Simulation summary

MgSiO3 post-perovskite (Cmcm) was studied in revPBE0, where its calculated largest eigenvalue gap in the neighborhood of the Fermi level equals 7.907 eV and its calculated electronic gap between occupied and empty levels equals 7.907 eV. Measurements on MgSiO3 (enstatite, Pbca) find a band gap of 8.8 eV (300 K, normal-incidence specular reflectance).
B_O in cubic MgO2 (1 in 32) was studied in DFT (PBEsol), where its calculated largest eigenvalue gap in the neighborhood of the Fermi level equals 2.070 eV and its calculated electronic gap between occupied and empty levels equals 0.000 eV. As measured, MgO2 (Pa-3) has an optical gap of 4.41 eV (nanostructure, UV-Vis absorption).
Within DFT-LDA, Zn_In (site 4 of 6) in In6AlP7 (R3m) (5.56% Zn) is found to have a calculated largest eigenvalue gap in the neighborhood of the Fermi level of 0.536 eV and a calculated electronic gap between occupied and empty levels of 0.000 eV.
BeAg2SnS4 (I-4) was studied in hybrid DFT (HSE06), where its calculated largest eigenvalue gap in the neighborhood of the Fermi level equals 2.113 eV and its calculated electronic gap between occupied and empty levels equals 2.113 eV.
Ga_Mg in MgCd3SSe3 (Cm) (1 in 4) was studied in DFT (PBEsol), where its calculated largest eigenvalue gap in the neighborhood of the Fermi level equals 0.686 eV and its calculated electronic gap between occupied and empty levels equals 0.000 eV.
Pb_In in In2S2Se (C2/c) (1 in 12) was studied in r2SCAN+SOC, where its calculated largest eigenvalue gap in the neighborhood of the Fermi level equals 0.269 eV and its calculated electronic gap between occupied and empty levels equals 0.000 eV.
Within HSE06+D3(BJ), HfZrSSe3 (P2/m) is found to have a calculated largest eigenvalue gap in the neighborhood of the Fermi level of 0.976 eV and a calculated electronic gap between occupied and empty levels of 0.976 eV.
Within TASK, Sb substituting for P (next to 3 B) in Al2B3P4As (R3m) (1 in 16) is found to have a calculated largest eigenvalue gap in the neighborhood of the Fermi level of 1.173 eV and a calculated electronic gap between occupied and empty levels of 1.173 eV.
Within DFT (r2SCAN), K2SrTa2O7 (I4/mmm) is found to have a calculated largest eigenvalue gap in the neighborhood of the Fermi level of 2.566 eV and a calculated electronic gap between occupied and empty levels of 2.566 eV. Measurements on it find a band gap of 3.8 eV (powder, diffuse reflectance).
Ge_Ga in Y3GaS6 (Cmc2_1) (1 in 4) was studied in DFT (r2SCAN), where its calculated largest eigenvalue gap in the neighborhood of the Fermi level equals 1.306 eV and its calculated electronic gap between occupied and empty levels equals 0.342 eV. When undoped Y3GaS6 (Cmc21) is measured, the band gap is 2.88 eV (powder, optical absorption edge).
Within HSE06+D3(BJ), Vac_S^0 (site 1 of 3) in TiPt2S3Se3 (Cm) (27-atom cell) is found to have a calculated largest eigenvalue gap in the neighborhood of the Fermi level of 0.383 eV and a calculated electronic gap between occupied and empty levels of 0.000 eV.
ZnAl2O4 spinel (Fd-3m) was studied in rSCAN, where its calculated largest eigenvalue gap in the neighborhood of the Fermi level equals 4.763 eV and its calculated electronic gap between occupied and empty levels equals 4.763 eV.
Ga_C in ZnCN2 (C2) (1 in 8) was studied in hybrid DFT (HSE06), where its calculated largest eigenvalue gap in the neighborhood of the Fermi level equals 1.940 eV, its calculated electronic gap between occupied and empty levels equals 1.875 eV, its total spin moment per cell equals 1 μ_B and its max. atomic spin moment ms equals 0.648 μ_B. As measured, undoped ZnCN2 (I-42d) has a band gap of 4.32 eV (indirect gap).
ordered In0.375Ga0.625Se (P3m1) was studied in HSE06+D3(BJ), where its calculated largest eigenvalue gap in the neighborhood of the Fermi level equals 1.341 eV and its calculated electronic gap between occupied and empty levels equals 1.341 eV.
Within RS-DDH, Ti_Cu in chalcopyrite CuBSe2 (1 in 8) (remark: doubtful: the moment doesn't fit the electron count, so bands are partly filled on this k-mesh) is found to have a calculated largest eigenvalue gap in the neighborhood of the Fermi level of 0.899 eV, a calculated electronic gap between occupied and empty levels of 0.000 eV, a total spin moment per cell of 2.75 μ_B and a max. atomic spin moment ms of 1.662 μ_B.
Within HSEsol, MgZn5O6 (C2/m) is found to have a calculated largest eigenvalue gap in the neighborhood of the Fermi level of 3.044 eV and a calculated electronic gap between occupied and empty levels of 3.044 eV.
Within hybrid DFT (HSE06), P_Se in Pb4SSeTe2 (R-3m) (1 in 4) is found to have a calculated largest eigenvalue gap in the neighborhood of the Fermi level of 0.597 eV and a calculated electronic gap between occupied and empty levels of 0.000 eV.
Within hybrid DFT (HSE06), Vac_S^0 (next to 4 Zn) in Cd2Zn3S3Se2 (Cm) (30-atom cell) is found to have a calculated largest eigenvalue gap in the neighborhood of the Fermi level of 1.837 eV and a calculated electronic gap between occupied and empty levels of 1.837 eV.
Within DFT (PBEsol), Se_Pb^0 in Li2PbGeSe4 (I-42m) (32-atom cell) is found to have a calculated largest eigenvalue gap in the neighborhood of the Fermi level of 1.121 eV and a calculated electronic gap between occupied and empty levels of 1.121 eV.
Vac_O^0 (site 3 of 7) in BaCrP2O7 (P-1) (44-atom cell) was studied in HSE12s, where its calculated largest eigenvalue gap in the neighborhood of the Fermi level equals 5.101 eV, its calculated electronic gap between occupied and empty levels equals 5.101 eV, its total spin moment per cell equals 16 μ_B and its max. atomic spin moment ms equals 3.380 μ_B.